Laboratory data

Experiments find that ErSiIr (Pnma, 12 atoms per cell, diffraction) has a volume of the unit cell of 208.5 Å³.
Experiment gives Mg4Ta2O9 (P-3c1, Z = 2, single crystal, single-crystal X-ray diffraction) a volume of the unit cell of 324 Å³.
Experiment gives BaNd2MnS5 (I4/mcm, 36 atoms per cell, diffraction) a volume of the unit cell of 851 Å³.
Experiments find that BaY6Si3B6O24F2 (P3, 42 atoms per cell, diffraction) has a volume of the unit cell of 461.4 Å³.
Experiments find that CoGa (B2, Pm-3m, 2 atoms per cell) has a volume of the unit cell of 23.39 Å³.
Experiments find that Er5Co4Si14 (P21/c, Z = 2, diffraction) has a volume of the unit cell of 733.3 Å³.
Experiment gives LaOF (γ, tetragonal PbFCl type, P4/nmm, Z = 2) a volume of the unit cell of 97.69 Å³.
Experiments find that VPt3 (I4/mmm, 8 atoms per cell, diffraction) has a volume of the unit cell of 116.6 Å³.
Experiments find that SrBr2 (P4/n, 30 atoms per cell, diffraction) has a volume of the unit cell of 966.5 Å³.
Experiments find that KIrO3 (KSbO3 type, Pn-3, Z = 12, X-ray diffraction) has a volume of the unit cell of 853.9 Å³.
Experiments find that YNi3Al9 (ordered ErNi3Al9 type, rhombohedral, R32, hexagonal axes, Z = 6, single crystal, hexagonal setting, single-crystal X-ray diffraction) has a volume of the unit cell of 1259 Å³.
Experiments find that LiEu2CI3N2 (Fd-3m, 144 atoms per cell, 293 K, diffraction) has a volume of the unit cell of 3472 Å³.